Simulation summary

Task: estimate the r2SCAN meta-GGA result for Y₅ScAs₆ [C2/m].
Answer: ε2 at 3 eV excluding the intraband (Drude) term 10 and ε2 at 5 eV excluding the intraband (Drude) term 9.4

Task: estimate the HSE06 hybrid DFT result for CrB-type YGe (+1.6% biaxial strain in the (001) plane, other dimensions held).
Answer: lowest zone-center optical phonon frequency (negative if imaginary) 104.3 1/cm

Task: estimate the r2SCAN meta-GGA result for Cd4PbS5 [R3m].
Answer: ΔHf -0.71 eV atom⁻¹

Q: What does r2SCAN+rVV10 give for the cubic LaMg(100)/orthorhombic MgSiN₂(100) interface?
A: The smallest cross-interface atomic separation is 2.29 Å and the interfacial dipole is -0.95 eV.

Task: estimate the r2SCAN+rVV10 result for non-crystalline Al-Si-O (cation ratio Al:Si = 90:10) (remark: a learned potential made the glass; this method failed its lab check; its conductivities tend to be low).
Answer: Allen-Feldman thermal conductivity at 600 K 1.85 W/(m K)

Task: estimate the r2SCAN+rVV10 result for AcPSe [I4mm].
Answer: m*_DOS (electrons) 4.0 m_e, effective DOS Nc (T = 300 K) 2e+20 cm^-3, spacing of the two lowest CBs 0.15 eV, hole effective mass mh* 2.4 m_e, hole DOS effective mass 3.6 m_e and 300 K effective density of valence-band states NV 1.7e+20 cm^-3

Task: estimate the PET-MAD-S 1.6 (machine-learned potential) result for Sn4Si9C [Cm] (+1.6% uniaxial strain along [001]).
Answer: volume per atom 21.9 Å³ per atom

Task: estimate the r2SCAN meta-GGA result for La2SeSF2 [P4mm] (at 600 K).
Answer: ω at 50% κph accumulation (100 nm grains) 65 1/cm and ω at 90% κph accumulation (100 nm grains) 159 1/cm

Q: What does r2SCAN meta-GGA give for gold substituting for indium in non-crystalline InGaZnO₄ (mean over sites, Fermi level at the valence band's top, against fcc Au and tetragonal In) (remark: the same calculation in HSE06 failed its lab check; a learned potential made the glass)?
A: The E_form for charge state +1 is 4.63 eV, the E_form for charge state 0 is 4.71 eV, the E_form for charge state -1 is 6.31 eV and the E_form for charge state -2 is 7.57 eV.

Task: estimate the r2SCAN meta-GGA result for Hf₁₃Mo₃N₁₆ [Cmmm].
Answer: incompressibility 240 GPa

Task: estimate the r2SCAN meta-GGA result for Co₂AuSe₄ [Fd-3m].
Answer: calculated band gap in the presence of spin-orbit coupling 0.00 eV

Task: estimate the r2SCAN meta-GGA result for the dilute limit of Bi doping in V₂AlC MAX phase [P6₃/mmc] (remark: it replaces Al; with a chemical potential of -0.67 eV for the replaced atom).
Answer: solution enthalpy referenced to the pure solute element 1.30 eV

Task: estimate the PET-OMat-S (machine-learned potential) result for Mg₃CdSTe₃ [R3m].
Answer: lowest zone-center optical phonon frequency (negative if imaginary) 45.36 1/cm

Q: What does r2SCAN+D3(BJ) give for SO3 [P21/c] (+3% biaxial strain in the (001) plane)?
A: The a-axis lattice constant is 6.215 Å, the b-axis lattice constant is 4.157 Å, the lattice parameter c is 8.792 Å, the crystal density is 2.518 g/cm3, the average nearest-neighbor distance is 1.459 Å and the min. O–1NN distance is 1.402 Å.
When SO3 (P21/c) is measured, a = 6.2, b = 4.06, c = 9.31 Å (X-ray diffraction, on the paper's own axes). When unstrained SO3 (asbestos-like form, P21/c) is measured, the density is 2.42 g/cm³.

Task: estimate the r2SCAN meta-GGA result for La₂MgPt₃Al₄ [P-4m2].
Answer: average Bader charge of La 1.55 e, average Bader charge of Mg 1.47 e, average Bader charge of Pt -3.12 e and average Bader charge of Al 1.19 e

Q: What does r2SCAN meta-GGA give for YScMgRu [P4mm]?
A: The number of 4d electrons per yttrium atom in filled states is 2.2, the occupied Y 4d band center relative to the Fermi level is -1.81 eV, the number of 3d electrons per scandium atom in filled states is 1.8, the occupied Sc 3d band center relative to the Fermi level is -1.75 eV, the number of 4d electrons per ruthenium atom in filled states is 7.5 and the occupied Ru 4d band center relative to the Fermi level is -2.08 eV.

Task: estimate the r2SCAN meta-GGA result for CuPt-ordered GaAlAs₂.
Answer: crystal density 4.48 g/cm3, ΔE vs. competing phases 3 meV/atom and atomization energy per atom 3.58 eV atom⁻¹

Task: estimate the r2SCAN meta-GGA result for Li2MnSnS4 [Pc].
Answer: magnetic moment per atom 0.00 μB/atom

Q: What does r2SCAN+rVV10 give for Co2Zr2TaN5 [Cm]?
A: The crystal density is 8.38 g/cm3, the ΔE vs. competing phases is 96 meV/atom and the atomization energy per atom is 6.56 eV atom⁻¹.

Task: estimate the r2SCAN+SOC result for Zr₂Ge [I4/mcm].
Answer: ΔHf -0.82 eV atom⁻¹

Task: estimate the r2SCAN meta-GGA result for Cu4Mo5O17 [P-1].
Answer: r2SCAN-calculated ε_inf 8.89

Task: estimate the r2SCAN meta-GGA result for Na2AgPO4 [I-42m].
Answer: a-axis lattice constant 4.866 Å and lattice parameter c 9.144 Å

Task: estimate the r2SCAN meta-GGA result for La4Ti3O12 [R-3] (-2% biaxial strain in the (11-20) plane).
Answer: average electron effective mass 1.44 m_e

Task: estimate the r2SCAN meta-GGA result for the YWN₃(10-1) surface [P2₁/m] (N termination above Y).
Answer: surface energy per unit area 1.22 J/m^2